Crystal  Space group  Theory  Result  experimental value
MgB7 (magnesium heptaboride)  Imma, No. 74  r2SCAN  rigidity modulus 195 GPa; Young's modulus E 435 GPa  -
La4Pd3Ge  Pmm2  r2SCAN  rigidity modulus 18.6 GPa; Young's modulus E 51.2 GPa; lateral contraction ratio ν 0.38; D_calc 7.51 g cm⁻³; K 68.3 GPa; universal anisotropy index A^U 0.55  -
InCuY  P-62m, No. 189  r2SCAN  rigidity modulus 48.0 GPa; Young's modulus E 121 GPa; lateral contraction ratio ν 0.26; D_calc 7.07 g cm⁻³; K 83.0 GPa; universal anisotropy index A^U 0.91  -
Cr4La4O11  P2/c, No. 13  r²SCAN+U  rigidity modulus 86 GPa; Young's modulus E 220 GPa  -
CoNiCa2N2  P42/mnm, No. 136  r2SCAN  rigidity modulus 56 GPa  -
WRe3N  P63mc  r2SCAN  rigidity modulus 174 GPa; Young's modulus E 454 GPa  -
ZnGa2Te4 (zinc gallium telluride)  I-42m, No. 121  r²SCAN+rVV10  rigidity modulus 23.0 GPa; Young's modulus E 57.7 GPa; lateral contraction ratio ν 0.25; D_calc 5.67 g cm⁻³; K 38.7 GPa; universal anisotropy index A^U 0.85  ZnGa2Te4 (alloy, I-42m): bulk modulus = 39.8 GPa (295 K, diamond-anvil X-ray diffraction to 12.1 GPa); ZnGa2Te4 (defect chalcopyrite, I-4): density = 5.67 g/cm³ (structure uncertain)
RhVO4 (rhodium vanadate)  P43, No. 78  r2SCAN  rigidity modulus 62 GPa; Young's modulus E 163 GPa  -
Pd2BaAsP  I4/mmm, No. 139  r2SCAN  rigidity modulus 40.6 GPa; Young's modulus E 103 GPa; lateral contraction ratio ν 0.27; D_calc 7.37 g cm⁻³; K 71.9 GPa; universal anisotropy index A^U 0.19  -
Ga16AuSr7Te16Se16  P2, No. 3  r2SCAN  rigidity modulus 16 GPa; Young's modulus E 39 GPa  -
L12 Zn3Mn  Pm-3m, No. 221  r2SCAN  rigidity modulus 59.8 GPa; Young's modulus E 148 GPa; lateral contraction ratio ν 0.24; D_calc 7.54 g cm⁻³; K 95.8 GPa; universal anisotropy index A^U 0.41  -
AuK3Ge4  Pmmn, No. 59  r2SCAN  rigidity modulus 10 GPa; Young's modulus E 27 GPa  -
TiSn(BO3)2  R-3  r²SCAN+rVV10  rigidity modulus 56 GPa; Young's modulus E 146 GPa  -
Al2Rh6B  Fm-3m, No. 225  r2SCAN  rigidity modulus 103 GPa; Young's modulus E 269 GPa; lateral contraction ratio ν 0.31; D_calc 9.53 g cm⁻³; K 236 GPa; universal anisotropy index A^U 0.24  -
Al3Cu2Ca  P6/mmm, No. 191  r2SCAN  rigidity modulus 68.4 GPa; Young's modulus E 163 GPa; lateral contraction ratio ν 0.19; D_calc 4.06 g cm⁻³; K 88.6 GPa; universal anisotropy index A^U 0.05  -
YScO3 (yttrium scandate)  P63cm, No. 185  r2SCAN  rigidity modulus 76 GPa; Young's modulus E 197 GPa  -